Calculated properties

Crystal  Symmetry  System  Functional  ΔEf [eV per atom]  expt.
Pb2ReO5  P2/c  -  DFT-r2SCAN  -1.50  -
(Gd0.125Y0.875)2WO6  P212121, no. 19  substitutionally disordered alloy  DFT-r2SCAN  -3.30  -
Fr2NaAmF6  Fm-3m  -  DFT-r2SCAN  -3.34  -
intermetallic ReRh2  Immm, no. 71  -  PET-OMat-S (machine-learned potential)  -0.13  -
bismuth oxide iodate  Pca21, no. 29  -  r²SCAN+rVV10  -0.86  -
YCsSeS  P63mc, no. 186  -  r²SCAN+rVV10  -2.11  -
Lu4CON2  R-3m, no. 166  -  DFT-r2SCAN  -1.98  -
BaSi2  I41/amd  -  WC  -0.48  BaSi2 (Pnma): formation enthalpy -140 kJ/mol (powder, Knudsen effusion vapour pressures)